{"compound": "BaTiO3", "space_group": "P21/m", "system": "holes", "method": "r2SCAN+SOC", "thermoelectric power (TEP) at 600 K with doping of 1e+18 per cubic centimetre [μV/K]": 757, "thermoelectric power (TEP) at 600 K with doping of 1e+19 per cubic centimetre [μV/K]": 559, "thermoelectric power (TEP) at 600 K with doping of 1e+20 per cubic centimetre [μV/K]": 362, "thermoelectric power (TEP) at 600 K with doping of 1e+21 per cubic centimetre [μV/K]": 176}
{"compound": "Ba2Au3ZnGe4", "space_group": "P-4m2", "method": "DFT (r2SCAN)", "ωp [eV]": 4.39, "square root of the mean-square Fermi velocity [×10⁵ m/s]": 6.77, "ρλ [×10⁻¹⁶ Ω m²]": 18.2, "ωp,min [eV]": 2.75, "maximum plasma energy ħω_p [eV]": 5.01, "ρ × λ (best axis) [×10⁻¹⁶ Ω m²]": 14.1}
{"compound": "Zr(SeO4)2", "space_group": "Pnma", "method": "DFT (r2SCAN)", "energy above hull (E_hull) [meV/atom]": 31, "cohesive energy (E_coh) [eV atom⁻¹]": 4.48, "density ρ [g/cc]": 4.32}
{"compound": "Lu4C2SSe", "space_group": "P-6m2", "method": "PET-OMAD-S (machine-learned potential)", "wavenumber of the lowest-lying optical phonon at the Brillouin zone centre (negative if imaginary) [1/cm]": 50.16}
{"compound": "Mn5NiSn2N2", "space_group": "I4/mmm", "method": "hybrid DFT (HSE06)", "remark": "doubtful", "density of states within about 0.4 eV of the Fermi energy [states/eV per atom]": 0.339, "spin polarisation of the electronic states near the Fermi level [%]": -28.64, "max. atomic spin moment ms [Bohr magnetons]": 3.852}
{"compound": "ZnCdSe (Zn content 93.75%)/ZnSe heterojunction, strained to GaAs (001)", "method": "HSE06+SOC", "conduction band offset Ec(ZnSe) − Ec(Zn0.9375Cd0.0625Se) [eV]": 0.0704, "valence band offset Ev(Zn0.9375Cd0.0625Se) − Ev(ZnSe) [eV]": 0.0176, "calculated energy gap of Zn0.9375Cd0.0625Se [eV]": 2.23, "calculated energy gap of ZnSe [eV]": 2.32}
{"compound": "LaPdGeSi", "space_group": "Cmcm", "method": "DFT (r2SCAN)", "Pd–Si nearest-neighbor distance [Å]": 2.44, "Pd–Ge nearest-neighbor distance [Å]": 2.52, "La–Si nearest-neighbor distance [Å]": 3.28}
{"compound": "TiTeHBr", "space_group": "R3m", "system": "on the lattice of ZrTeHBr", "method": "r2SCAN+D3(BJ)", "wavenumber of the lowest-lying optical phonon at the Brillouin zone centre (negative if imaginary) [1/cm]": 95.20}
{"compound": "ScOBr (scandium oxide bromide)", "space_group": "Pmmn", "method": "r2SCAN+rVV10", "average phonon frequency of the Sc atoms [1/cm]": 276, "average phonon frequency of the O atoms [1/cm]": 441, "average phonon frequency of the Br atoms [1/cm]": 111}
{"compound": "GaRhMoO6", "space_group": "P42nm", "method": "DFT (r2SCAN)", "hydrostatic pressure coefficient of the energy gap [meV/GPa]": 3.4, "calculated derivative of the band gap with respect to ln V [eV]": -0.79, "calculated derivative of the smallest direct gap with respect to ln V [eV]": -0.88, "bulk modulus (K) [GPa]": 229}
{"compound": "Ni3Sn-type Ti3In", "system": "-0.5% uniaxial strain along [1-100]", "method": "DFT (r2SCAN)", "cell parameter a [Å]": 5.884, "lattice parameter c [Å]": 4.778, "density ρ [g/cc]": 5.969, "average nearest-neighbour interatomic distance [Å]": 2.924, "shortest In–neighbor distance in the first coordination shell [Å]": 2.938, "longest In bond length in the first coordination shell [Å]": 2.958, "measured": "unstrained Ti3In (Ni3Sn type, P63/mmc): a = 5.85 Å"}
{"compound": "Ca2RuPtSn4", "space_group": "Amm2", "method": "DFT (r2SCAN)", "11 component of the elastic stiffness tensor in Voigt notation [GPa]": 109, "12 component of the elastic stiffness tensor in Voigt notation [GPa]": 83.0, "13 component of the elastic stiffness tensor in Voigt notation [GPa]": 45.3, "22 component of the elastic stiffness tensor in Voigt notation [GPa]": 142, "23 component of the elastic stiffness tensor in Voigt notation [GPa]": 44.3, "33 component of the elastic stiffness tensor in Voigt notation [GPa]": 116}
{"compound": "Ti2CrFe", "space_group": "Fm-3m", "method": "DFT (r2SCAN)", "remark": "doubtful", "density ρ [g/cc]": 6.136, "average nearest-neighbour interatomic distance [Å]": 2.616, "cell parameter a [Å]": 6.040, "mean distance d_avg of the 8 nearest atoms from the Ti site [Å]": 2.616}
{"compound": "wolframite-type magnesium wolframate", "system": "indium at the magnesium position, 1 in 4", "method": "hybrid DFT (HSE06)", "calculated largest Eg near the Fermi energy [eV]": 4.399, "calculated energy separation between the highest filled and lowest empty states [eV]": 0.000, "measured": "undoped MgWO4 (P2/c): band gap 4.95 eV (77 K, excitation threshold of thermally stimulated luminescence)"}
{"compound": "Ti2VIr3", "space_group": "Pmmm", "method": "DFT (r2SCAN)", "DOS at the Fermi level (SOC included) [per eV per atom]": 0.84, "cohesion energy calculated with SO coupling [eV atom⁻¹]": 6.30}
{"compound": "SrNiPt2Ga4", "space_group": "R-3m", "method": "DFT (r2SCAN)", "volume-normalized absorption cross section of a small nanosphere in water (400–700 nm) [μm²/μm³]": 23, "volume-normalized absorption cross section of a small nanosphere in water (700–1350 nm) [μm²/μm³]": 5.4}
{"compound": "PbOsF6", "space_group": "P-1", "method": "DFT (r2SCAN)", "average Bader charge of Pb [e]": 1.68, "average Bader charge of Os [e]": 2.36, "average Bader charge of F [e]": -0.67}
{"compound": "Pa3IBr7", "space_group": "P3m1", "method": "r2SCAN+rVV10", "conduction-band density-of-states effective mass [m0]": 15, "effective density of states for electrons at T = 300 K [cm^-3]": 1.4e+21, "energy offset of the next same-spin conduction band [eV]": 0.00, "exchange splitting between the conduction band minima of the two spin channels [eV]": 0.10, "effective hole mass [m0]": 2.9, "mdh* [m0]": 3.0}
{"compound": "CuScF5", "space_group": "C2/c", "method": "r2SCAN shifted to the HSE06 gap", "RI (long-wavelength limit)": 1.49, "ε_inf": 2.23, "real part of the complex refractive index at 589 nm": 1.50, "long-wavelength refractive-index anisotropy": 0.046, "double refraction for 589 nm light": 0.050, "Abbe no.": 73}
{"compound": "MnNi5", "space_group": "P4/mmm", "method": "DFT-PBEsol", "remark": "not the ground state", "wavenumber of the lowest-lying optical phonon at the Brillouin zone centre (negative if imaginary) [1/cm]": 113.7}
{"compound": "SrInGa", "space_group": "P3m1", "method": "PET-MAD-S 1.6 (machine-learned potential)", "remark": "doubtful: it relaxed to a cell whose proportions differ from the given one's by over 8%", "atomic volume [Å^3/atom]": 28.7}
{"compound": "TiS (titanium monosulphide)", "space_group": "P-6m2", "method": "DFT (r2SCAN)", "modulus of rigidity (G) [GPa]": 106.8, "elastic modulus (E) [GPa]": 259}
{"compound": "W3Ir2N", "space_group": "P4132", "method": "DFT (r2SCAN)", "ε″ (interband, 0.5 eV)": 100, "ε″ (interband, 0.75 eV)": 55, "ε″ (interband, 1 eV)": 51, "ε″ (interband, 1.25 eV)": 50, "ε″ (interband, 1.5 eV)": 38, "ε″ (interband, 2 eV)": 37}
{"compound": "La2InGe2", "space_group": "P4/mbm", "method": "r2SCAN+rVV10", "formation energy from the elements [eV atom⁻¹]": -0.89}